DFT results

Compound; Symmetry; Case; Functional; Result; experiment
orthorhombic MnFeCoNi; Pmm2; biaxial ε_∥ = -1.6%, (001) plane; MEAM (force field); "strain-induced change in total energy 5.322 meV/atom; ⟨σ_∥⟩ (tension positive) -4.651 GPa"; -
cubic Na3SbS3; P213; -; HSE06 hybrid DFT; theoretical band gap 3.22 eV; -
B2 PdCu; Pm-3m; biaxial ε_∥ = +2.4%, (001) plane; r2SCAN meta-GGA; "minimum optical phonon frequency ω_min at the Γ point (imaginary modes negative) 197.2 cm⁻¹; e-ph resistivity at 300 K (I ∥ ab) 4.115 micro-ohm cm; c-axis electron-phonon resistivity at 300 K 3.630 micro-ohm cm; EPC constant λ 0.102; electronic mean free path ℓ at 300 K 34.61 nm"; unstrained PdCu (Pm-3m): resistivity 5.48 μΩ cm (polycrystal, 295 K, resistometry)
tetragonal PdGa5; I4/mcm; -; r2SCAN meta-GGA; magnetic moment per atom 0.00 μB per atom; -
tetragonal LiCu2F6; P42/mnm; -; a test of r2SCAN's magnetic order (no splitting calculated); mean altermagnetic spin-splitting energy calculated with the HSE06 hybrid functional 0.000 eV; -
Pt; Fm-3m; +4.5% uniaxial strain along [110], other dimensions held; DFT (PBEsol); theoretical band gap 0.00 eV; unstrained Pt (Fm-3m): band gap 0 eV (a metal, no gap)
bcc Mo; -; -; DFT (PBE); V/N 15.8 Å³ per atom; volume 15.58 Å³/atom (diffraction)
rhombohedral CuSbTe2; R3m; -; HSE06 hybrid DFT; E_form -0.11 eV per atom; -